BaSrCa₂In₂ intermetallic (P-3m1) by r2SCAN → energy above hull 59 meV/atom, cohesive energy 2.53 eV/atom, states at Fermi level 0.77 per eV per atom, unenhanced Sommerfeld coefficient 10.80 mJ/(mol K²), density 3.98 g/cm³
Ta4WIr5 (P4/mmm) by r2SCAN → energy above hull 39 meV/atom, cohesive energy 8.11 eV/atom, states at Fermi level 0.67 per eV per atom, unenhanced Sommerfeld coefficient 15.7 mJ/(mol K²), density 19.86 g/cm³, formation energy with spin-orbit coupling -0.572 eV/atom
melt-quenched amorphous Si₀.₆₈Al₀.₂₆B₀.₀₆O₀.₈₂₆N₀.₆₇₆ by r2SCAN+rVV10 (remark: a learned potential made the glass) → vibrational entropy at 300 K 1.42 k_B per atom, zero-point energy 106 meV/atom
nickel sulfide (Ni₃S₂) (Cmcm) by PBEsol+DMFT → electronic heat capacity coefficient γ 12.250 mJ/(mol K²) [lab value: Ni3S2 (R32): Sommerfeld coefficient 8.1 mJ/(mol K²) (at low temperatures, by heat-pulse calorimetry)]